DFT results

When tetragonal LaNiPdAs₂ (I-4m2, tetragonal) (+1% biaxial strain in the (110) plane) is calculated with PBEsol, the lowest zone-center optical phonon frequency (negative if imaginary) is -32.33 cm-1.

We ran PBEsol on rhombohedral Er₂BiSe (R-3m, rhombohedral) and found that its D_calc is 9.462 g cm⁻³, its average distance from each atom to its closest neighbor is 2.977 Å, its a is 4.239 Å, its c is 21.06 Å and its average distance between Bi and its 6 nearest neighbours is 3.085 Å.

When Ca4PtGe3 (Pmm2) is calculated with r²SCAN, the DOS at EF with SOC is 0.49 per eV per atom.

When neutral interstitial boron in orthorhombic Zr₅Rh₂Pt (Fmmm, orthorhombic) (32-atom cell, from the pure elements) is calculated with r²SCAN+SOC (remark: doubtful: it includes the strain energy of another functional's geometry), the ΔEf is -0.2 eV.

When rhombohedral GaAlF₆ (R-3, rhombohedral) is calculated with r²SCAN, the principal EFG component Vzz at the Ga site is -0.37 ×10²¹ V/m², the asymmetry parameter η of the Ga EFG tensor is 0.00, the magnitude of the Ga quadrupole coupling constant is 1.54 MHz, the max. NQR freq. (Ga) is 0.768 MHz, the principal EFG component Vzz at the Al site is -0.112 ×10²¹ V/m² and the asymmetry parameter η of the Al EFG tensor is 0.00.

When monoclinic Ca₃UNp₂N₆ (C2/m, monoclinic) is calculated with r²SCAN, the volume magnetization μ0M is 0.51 T and the electron spin polarisation at εF is 100 %.

When amorphous Si41Na32Al27 oxide is calculated with r²SCAN+rVV10 (remark: a learned potential made the glass), the material density is 2.404 g cm⁻³, the tensile modulus is 53.280 GPa, the average cation coordination number is 4.383, the avg. bond length is 1.966 Å and the per-atom formation energy is -2.884 eV atom⁻¹.

When Au4Ga4Sn3 (Immm) is calculated with r²SCAN, the Fermi-level DOS projected onto Au 5d orbitals (per eV per Au atom) is 0.088, the Fermi-level DOS projected onto Ga 4s orbitals (per eV per Ga atom) is 0.12, the Fermi-level DOS projected onto Ga 4p orbitals (per eV per Ga atom) is 0.32, the Fermi-level DOS projected onto Sn 5s orbitals (per eV per Sn atom) is 0.075 and the Fermi-level DOS projected onto Sn 5p orbitals (per eV per Sn atom) is 0.50.

When trigonal Mg₂Ga₂Se₂S₃ (P-3m1, trigonal) (at 300 K) is calculated with r²SCAN+rVV10, the lattice contribution to the thermal conductivity is 7.7 W/(m·K), the lattice contribution to thermal conductivity in the isotopically pure limit is 8.0 W/(m·K), the lattice thermal conductivity including grain-boundary scattering (100 nm grains) is 5.0 W/(m·K), the lattice thermal diffusivity αL is 4.4 mm²/s, the volumetric heat capacity at constant volume is 1.77 MJ/(m³ K) and the anharmonic phonon linewidth as a percentage of phonon frequency (weighted by heat capacity) is 1.8.

We ran r²SCAN + SOC on electrons in β-silver(I) selenide (remark: The undoped crystal's own electrons and holes change the coefficient by 10 μV/K or more up to 10¹⁹ per cm³ at 300 K, up to 10¹⁹ at 600 K and up to 10²⁰ at 900 K, and the second set's often at heavier doping and lower temperature too. Those values hang on the overlap, and on giving electrons and holes the same relaxation time. r2SCAN can close a real gap. HSE06 gives these bands no gap) and found that its (PF/τ)_max (300 K) is 1.3 ×10¹⁰ W/(m K² s), its (PF/τ)_max (600 K) is 3.2 ×10¹⁰ W/(m K² s) and its (PF/τ)_max (900 K) is 5.6 ×10¹⁰ W/(m K² s).

When orthorhombic Co₂MnO₅(OH) (Pnma, orthorhombic) is calculated with HSE06, the calculated VBM–CBM gap is 1.3 eV.

When cubic ZrNiCuZn (F-43m, cubic) is calculated with PBEsol, the lowest zone-center optical phonon frequency (negative if imaginary) is 114.9 cm-1.

When a sheet of ScGeBiTe4 (+0.75% biaxial strain in its plane) is calculated with r²SCAN (remark: doubtful), the EA is 5.0 eV.

We ran r²SCAN on cubic Ca₃Ni₄Al₄ (I-43m, cubic) and found that its 400–700 nm absorption cross section per volume of a sphere in water in the small-particle limit is 25 μm²/μm³ and its 700–1350 nm absorption cross section per volume of a sphere in water in the small-particle limit is 6.0 μm²/μm³.

We ran MACE-MPA-0 (machine-learned potential) on rhombohedral Li₂ReO₃ (R-3c, rhombohedral) (remark: not the ground state) and found that its volume per atom is 9 Å³/atom. Experiment gives Li2ReO3 (R3c) a volume of 8.79 Å³/atom (diffraction).

We ran r²SCAN on Au3InSb (Cmcm) and found that its maximum ρλ over the transport axes is 35.6 ×10⁻¹⁶ Ω m².

When K3TaTe4 (I-43m) is calculated with PET-OMat-S (machine-learned potential), the lowest zone-center optical phonon frequency (negative if imaginary) is 47.46 cm-1.

When orthorhombic Ca₂YS₃ (Immm, orthorhombic) is calculated with r²SCAN, the shear modulus is 50.2 GPa, the tensile modulus is 123 GPa, the Poisson's ratio is 0.22, the D_calc is 3.31 g cm⁻³, the bulk modulus is 73.3 GPa and the universal elastic anisotropy index is 0.58.

We ran r²SCAN+U on monoclinic SrMn₂F₆ (C2/m, monoclinic) and found that its shear modulus is 18.0 GPa, its tensile modulus is 48.3 GPa, its Poisson's ratio is 0.34, its D_calc is 3.63 g cm⁻³, its bulk modulus is 51.1 GPa and its universal elastic anisotropy index is 4.2.

We ran r²SCAN on tetragonal FeNi₁₂Si₃ (P4/mmm, tetragonal) (remark: metallic, and in good metals electrons carry most of the heat) and found that its bulk-to-shear modulus ratio is 2.02, its longitudinal sound velocity is 6.79 km/s, its transverse sound velocity is 3.71 km/s, its Debye velocity is 4.13 km/s, its θD is 562 K and its lower limit of lattice thermal conductivity is 1.6 W/(m·K).

We ran LDA (VWN) on tetragonal BaPbCoGe₂ (I4mm, tetragonal) (on the lattice of BaPbRhGe2) and found that its average DOS within approximately ±0.2 eV of the Fermi level is 0.635 states/eV per atom.

When Ag vacancy in AgCuS (Pnma) (in the growth that favours it most) is calculated with r²SCAN with HSE06 band edges, the formation energy (charge 0, Fermi level at VBM) is 0.65 eV and the formation energy (charge -1, Fermi level at VBM) is 0.69 eV.

We ran r²SCAN+U on monoclinic Yb₂CoIrO₆ (C2/m, monoclinic) and found that its electron spin polarisation at εF is -100 %.

We ran r²SCAN on Pt2SnBi (P-6m2) and found that its heat of formation is -0.4 eV atom⁻¹.

When tetragonal HfZrFe₂ (P4/mmm, tetragonal) is calculated with r²SCAN, the mean atoms-in-molecules (AIM) basin volume for Hf is 14.4 Å³, the mean atoms-in-molecules (AIM) basin volume for Zr is 13.9 Å³ and the mean atoms-in-molecules (AIM) basin volume for Fe is 17.4 Å³.

We ran r²SCAN on monoclinic Sr₂Mg₂Zn₃ (C2/m, monoclinic) and found that its 400–700 nm absorption cross section per volume of a sphere in water in the small-particle limit is 21 μm²/μm³ and its 700–1350 nm absorption cross section per volume of a sphere in water in the small-particle limit is 3.8 μm²/μm³.

When the (11-22) surface of Ca6IrCu5As6 (P-62m) is calculated with r²SCAN (remark: on the IrCu2As3 side of (11−22), next to Ca and Ir), the r2SCAN energy of CH₄ fragments coadsorbed on neighboring sites is -1.14 eV.

We ran r²SCAN+rVV10 on orthorhombic Cs₂Co₂PtSe₄ (Fmmm, orthorhombic) and found that its ⟨q_Bader⟩(Cs) is 0.78 e, its ⟨q_Bader⟩(Co) is 0.53 e, its ⟨q_Bader⟩(Pt) is -0.17 e and its ⟨q_Bader⟩(Se) is -0.61 e.

When cubic LiTa₁₂O₁₂ (Im-3m, cubic) is calculated with r²SCAN, the bulk modulus is 274 GPa.

We ran r²SCAN+U shifted to the HSE06 gap on tetragonal FeHfTaO₆ (P4₂nm, tetragonal) and found that its refractive index in the long-wavelength limit is 2.17, its high-frequency dielectric constant is 4.69, its optical constant n at 589 nm is 2.23, its Δn (long-wavelength limit) is 0.109, its birefringence at 589 nm is 0.115 and its Abbe number (νd) is 23.

When orthorhombic Cd₂HgS₂Te (Imm2, orthorhombic) is calculated with r²SCAN, the lowest zone-center optical phonon frequency (negative if imaginary) is 18.33 cm-1, the κl,avg (300 K) is 1.011 W/(m·K) and the isotropic average of the lattice thermal conductivity tensor at 300 K in the absence of isotopic disorder is 1.019 W/(m·K).

We ran HSE06 + SOC on electrons in FeOCl-type zirconium nitride iodide and found that its thermopower at 600 K for a doping level of 1e+18 cm⁻³ is -534 μV K⁻¹, its thermopower at 600 K for a doping level of 1e+19 cm⁻³ is -336 μV K⁻¹ and its thermopower at 600 K for a doping level of 1e+20 cm⁻³ is -140 μV K⁻¹.